First-principles data

Calculations on Nb2Ru7Co in P3m1 with DFT-r2SCAN yield a volume per atom of 14 Å^3/atom.
With DFT-PBEsol, we obtain for LiVO2 in R-3m a volume per atom of 8 Å^3/atom.
Calculations on copper molybdate in Cmcm, No. 63 (+1.6% strain applied along the [100] axis) with DFT-r2SCAN yield a volume per atom of 13 Å^3/atom. Experiment gives unstrained CuMoO4 (P-1) a volume of 12.68 Å³/atom (diffraction).
With DFT-r2SCAN, we obtain for Ca2CuAu in P21/m, No. 11 a volume per atom of 24 Å^3/atom.
Calculations on NaLaTaMoO6 in P21, No. 4 with DFT-r2SCAN yield a volume per atom of 13 Å^3/atom.
With DFT-PBEsol, we obtain for VMo2N3 in R32 a volume per atom of 9 Å^3/atom.
With DFT-r2SCAN, we obtain for Ir6Zn5Sn in Immm a volume per atom of 14 Å^3/atom.
Calculations on KCu2ICl2 in P21/m with r2SCAN+rVV10 yield a volume per atom of 24 Å^3/atom.
Calculations on La4Ga3 in R-3, No. 148 with PET-OMAD-S (machine-learned potential) yield a volume per atom of 26 Å^3/atom.
Calculations on Au2CuAl in Cm, No. 8 with DFT-r2SCAN yield a volume per atom of 15 Å^3/atom.
Calculations on Cu4Zn5Al in C2/m, No. 12 with DFT-r2SCAN yield a volume per atom of 14 Å^3/atom.
Calculations on C14H12BrNO2 in Pc, No. 7 with r2SCAN+rVV10 yield a volume per atom of 10 Å^3/atom.